| Element | First ionization energy (eV) |
|---|---|
| uranium (U) | 6.19 |
| neptunium (Np) | 6.27 |
| plutonium (Pu) | 6.03 |
| americium (Am) | 5.97 |
| Cm | 5.99 |
| Bk | 6.20 |